Computed values

* ScGe3(001) surface (space group #63), 5.7 Å thick film: r²SCAN E_surf 1.1 J m⁻²
* a-Ge–As–Se (5 at.% Ge, 36 at.% As and 59 at.% Se): r2SCAN+rVV10 (remark: a learned potential made the glass) harmonic phonon specific heat at 100 K 0.223 J/(g K), harmonic phonon specific heat at 150 K 0.267 J/(g K), harmonic phonon specific heat at 200 K 0.288 J/(g K), harmonic phonon specific heat at 250 K 0.300 J/(g K), harmonic phonon specific heat at 300 K 0.306 J/(g K), harmonic phonon specific heat at 400 K 0.313 J/(g K)
* Li2Ta2SeS3 (space group #156), under uniaxial strain of +1.5% in the [1-100] direction, other dimensions fixed: r²SCAN (remark: without LO-TO splitting) highest-frequency Γ mode without LO–TO splitting 445 1/cm
* paradamite (Zn2(AsO4)(OH)): r²SCAN energy separation between the two highest valence bands 0.11 eV
* PdCu2Sb2 (space group #1): r2SCAN+rVV10 volume 18 A^3/atom
* BaSr2Si3O9 (space group P-1), holes: r2SCAN+SOC S (300 K, doping 1e+18 cm⁻³) 698 μV/K, S (300 K, doping 1e+19 cm⁻³) 500 μV/K, S (300 K, doping 1e+20 cm⁻³) 301 μV/K, S (300 K, doping 1e+21 cm⁻³) 98 μV/K
* CsCl-type TiRe(221) surface: r²SCAN E_surf 3.1 J m⁻²
* CaS (space group P63/mmc): r2SCAN+SOC spin splitting ΔE_VB 0.00 meV, valence-band spin-splitting coefficient α 0.00 eV Å, conduction-band spin splitting 0.00 meV, spin-splitting parameter α of the conduction band 0.00 eV Å
* Rb2LiVO4 (space group #36): r²SCAN (remark: signs depend on the cell's orientation) second-order non-linear optical coefficient d31 2.51 pm/V, second-order non-linear optical coefficient d33 -1.33 pm/V, second-order non-linear optical coefficient d32 -0.60 pm/V
* BaF2(111) (Fm-3m) grown on BaSe3(100) (P-421m): r2SCAN+rVV10 W_sep 0.507 J m⁻², smallest cross-interface atomic separation 2.52 Å, potential step due to the interface dipole -0.952 eV
* La3MgGa2 (space group #123): r²SCAN La 5d electron count per atom (filled states) 2.3, occupied La 5d band center relative to the Fermi level -1.61 eV, La 4f electron count per atom (filled states) 0.2, occupied La 4f band center relative to the Fermi level -0.89 eV, Ga 4s electron count per atom (filled states) 1.2, occupied Ga 4s band center relative to the Fermi level -5.93 eV
* Ga3AlSe2S2 (space group #156), under uniaxial strain of +2.4% in the [1-100] direction, other dimensions fixed: HSEsol theoretical smallest valence-to-conduction band gap at the same k-point 2.181 eV
* SrCuGa3 (space group #107): r²SCAN ε″ (interband, 0.5 eV) 26, ε″ (interband, 0.75 eV) 22, ε″ (interband, 1 eV) 23, ε″ (interband, 1.25 eV) 22, ε″ (interband, 1.5 eV) 26, ε″ (interband, 2 eV) 15
* CaLaSi2 (space group #63): r²SCAN shortest Si–Si distance 2.41 Å, shortest Ca–Si bond length 3.10 Å, shortest La–Si bond length 3.15 Å
* Ba2NiRuTe6 (space group #2): r²SCAN E_form -1.0 eV atom⁻¹
* γ-MnP4, As_{P}, Wyckoff site 4a, x = 0.2, y = 0.25, z = 0.44: r2SCAN with HSE06 band edges number of unpaired electrons per defect of charge 0 0.00, number of unpaired electrons per defect of charge -1 1
* LuGa3 (space group P63/mmc), (0001) surface: r2SCAN+rVV10 vacuum work function 4.4 eV
* Ta5W (space group #164): HSE theoretical E_g 0.0 eV
* NaZr2SbTe2 (space group #166): MACE-MPA-0 (machine-learned potential) lowest zone-center optical phonon frequency (negative if imaginary) 69.18 1/cm
* Cs3SbI (space group #12): r2SCAN+rVV10 ρ_calc 4.04 g/cc, energy above the lowest-energy combination of other phases 38 meV atom⁻¹, crystal binding energy relative to isolated atoms 2.37 eV atom⁻¹
* alpha-LiFePO4: BLYP cell length a 10.565 Å, unit-cell edge length b 6.080 Å, c 4.778 Å [experiment: a = 4.695, b = 10.319, c = 6.003 Å (olivine, powder, 300 K, Pbnm setting, X-ray diffraction, on the paper's own axes)]
* Ra2In2O5 (space group #46), Ra_{i}, in the growth environment that most promotes this defect: r2SCAN with HSE06 band edges (remark: further charges may be stable) formation energy ΔE_f with the Fermi level at the center of the bandgap 1.43 eV
* ScNbPt2Sn2 (space group Pmn21): r²SCAN K_0 144 GPa
* Al4SiO8 (space group #12), Ti_{Al}, lattice site 4i, frac. coords [0.24, 0, 0.64]: r2SCAN with HSE06 band edges E_ZPL (hole capture, initial charge 0) 3.64 eV, reorganization energy for hole capture by the q = 0 defect 1.12 eV, average phonon energy for hole capture in charge state 0 91 meV, Huang–Rhys factor S (lower bound, hole capture, q = 0) 12.3, classical hole capture barrier (q = 0) 1.42 eV, emission peak energy for radiative hole capture in charge state 0 2.52 eV